First-principles data

Formula & Symmetry & Case & Theory & Remark & Result & experiment \\
\hline
L12 Fe$_{3}$Ge & - & uniaxial strain ∥ [001]: +1% & LDA & - & volume 11.1 Å³/atom & unstrained Fe3Ge (P63/mmc): volume 12.21 Å³/atom (diffraction) \\
MgZnS2 & Cm & - & r2SCAN & - & hole mass (along b) 1.4 m_e; hole mass (at 13° from a) 1.5 m_e; hole mass (at 13° from the normal to the ab plane) 2.1 m_e & - \\
intermetallic V$_{6}$Mo$_{5}$Sn & Immm, #71 & - & r2SCAN & - & formation energy -0.12 eV/atom & - \\
intermetallic Fe$_{2}$Pt$_{3}$Mn & C2/m, #12 & - & PET-OMat-S (machine-learned potential) & not the ground state & bulk modulus 164 GPa & - \\
intermetallic Ni$_{6}$RhPt & P4/mmm, #123 & - & r²SCAN + spin-orbit coupling & - & orbital moments (spins along a, Pt) 0.112 μB & - \\
CoPd2Al8 & C2/m & - & r2SCAN & - & permittivity at 633 nm (ε1) -0.12; permittivity at 633 nm (ε2) 21 & - \\
BaSeS$_{3}$ & Pnma, #62 & - & r²SCAN+rVV10 & - & bulk over shear modulus 1.70; longitudinal sound speed 3.81 km/s; transverse sound speed 2.19 km/s; mean sound speed 2.43 km/s; Debye temperature 243 K; minimum lattice thermal conductivity 0.51 W/(m K) & - \\
In$_{4}$GeS$_{3}$ & I4/mmm, #139 & CB electrons & HSE06 + spin-orbit coupling & - & Seebeck coefficient at 300 K (doping 1e+18 per cm³) -2 μV/K; Seebeck coefficient at 300 K (doping 1e+19 per cm³) -2 μV/K; Seebeck coefficient at 300 K (doping 1e+20 per cm³) -2 μV/K; Seebeck coefficient at 300 K (doping 1e+21 per cm³) -1 μV/K & - \\